Simulation summary

rhombohedral Fe3WP6O24 in R3; r2SCAN+U; log moment slope with log volume: 0.35; hydrostatic bulk modulus: 43.7 GPa
monoclinic InCoY in C2/m; r2SCAN; log moment slope with log volume: 1.01; hydrostatic bulk modulus: 77.8 GPa
orthorhombic Eu2Si in Pnma; r2SCAN; log moment slope with log volume: -0.01; hydrostatic bulk modulus: 30.5 GPa
ZrTiCuAu in P4mm; r2SCAN; log moment slope with log volume: 20.6; hydrostatic bulk modulus: 132 GPa
tetragonal Ni9V2Si in P4/mmm; r2SCAN; log moment slope with log volume: 2.80; hydrostatic bulk modulus: 232 GPa
monoclinic BaFeP2O8 in C2/m; r2SCAN+U; log moment slope with log volume: 0.56; hydrostatic bulk modulus: 49.5 GPa
monoclinic CuY5 in C2/m; r2SCAN; log moment slope with log volume: 1.01; hydrostatic bulk modulus: 44.7 GPa
triclinic IrBi3O7 in P-1; r2SCAN; log moment slope with log volume: 1.93; hydrostatic bulk modulus: 80.7 GPa
tetragonal Ca2RuO4 (dicalcium ruthenate) in I4/mmm; r2SCAN; log moment slope with log volume: 0.07; hydrostatic bulk modulus: 161 GPa
tetragonal AuPd9Fe2 in P4/mmm; r2SCAN; log moment slope with log volume: 0.08; hydrostatic bulk modulus: 181 GPa
hexagonal Fe3MnZr2 in P6_3/mmc; r2SCAN; log moment slope with log volume: 1.18; hydrostatic bulk modulus: 127 GPa
tetragonal Ir3RhBa2Sb4 in P-4m2; r2SCAN; log moment slope with log volume: 2.20; hydrostatic bulk modulus: 108 GPa
tetragonal CuCoY2C in P4/mmm; r2SCAN; log moment slope with log volume: 5.67; hydrostatic bulk modulus: 104 GPa
tetragonal Zn12Ti in I4/mmm; r2SCAN; log moment slope with log volume: 2.57; hydrostatic bulk modulus: 101 GPa
tetragonal Zn5Cu4Fe in P4/mmm; r2SCAN; log moment slope with log volume: 0.58; hydrostatic bulk modulus: 133 GPa
tetragonal Al2NbZr2 in P4/mbm; r2SCAN; log moment slope with log volume: 6.61; hydrostatic bulk modulus: 116 GPa
TiNiSi-type NiMnGe; r2SCAN; log moment slope with log volume: 1.00; hydrostatic bulk modulus: 114 GPa
tetragonal V3Ge in P4/mmm; r2SCAN; log moment slope with log volume: 5.90; hydrostatic bulk modulus: 171 GPa [experimental value: V3Ge (Pm-3n): bulk modulus = 168 GPa]
NbFeRhIr in I-4m2; r2SCAN; log moment slope with log volume: 0.70; hydrostatic bulk modulus: 243 GPa
Y2GaSi in P21/m; r2SCAN; log moment slope with log volume: -0.45; hydrostatic bulk modulus: 82.1 GPa
orthorhombic NiBi2TeO8 in Cmmm; r2SCAN+U; log moment slope with log volume: 0.00; hydrostatic bulk modulus: 150 GPa
Tm3Pt in Pnma; r2SCAN (remark: 4f moments left out); log moment slope with log volume: 1.61; hydrostatic bulk modulus: 62.4 GPa
Ba2Cu in C2/m; r2SCAN+rVV10; log moment slope with log volume: -1.67; hydrostatic bulk modulus: 8.4 GPa
orthorhombic CoMn2Ge in Imm2; r2SCAN; log moment slope with log volume: 0.75; hydrostatic bulk modulus: 115 GPa
tetragonal EuFe2As2 (europium iron arsenide) in I4/mmm; r2SCAN; log moment slope with log volume: 0.32; hydrostatic bulk modulus: 59.7 GPa [experimental value: bulk modulus = 39.3 GPa (tetragonal, powder, 300 K, high-pressure XRD)]
rhombohedral SnCo3Mg2 in R-3m; r2SCAN; log moment slope with log volume: 0.57; hydrostatic bulk modulus: 104 GPa
orthorhombic PdF3 (palladium trifluoride) in Pnma; r2SCAN; log moment slope with log volume: -0.03; hydrostatic bulk modulus: 38.6 GPa
cubic Mn4MoTi in F-43m; r2SCAN; log moment slope with log volume: 1.75; hydrostatic bulk modulus: 101 GPa
tetragonal NiCoLaGe2 in I-4m2; r2SCAN; log moment slope with log volume: 0.68; hydrostatic bulk modulus: 110 GPa
orthorhombic MoV2Ti in Immm; r2SCAN; log moment slope with log volume: 8.04; hydrostatic bulk modulus: 163 GPa
LaO in I-43m; r2SCAN+rVV10; log moment slope with log volume: 0.03; hydrostatic bulk modulus: 75.8 GPa
tetragonal Pt3Rh in I4/mmm; r2SCAN; log moment slope with log volume: 4.58; hydrostatic bulk modulus: 255 GPa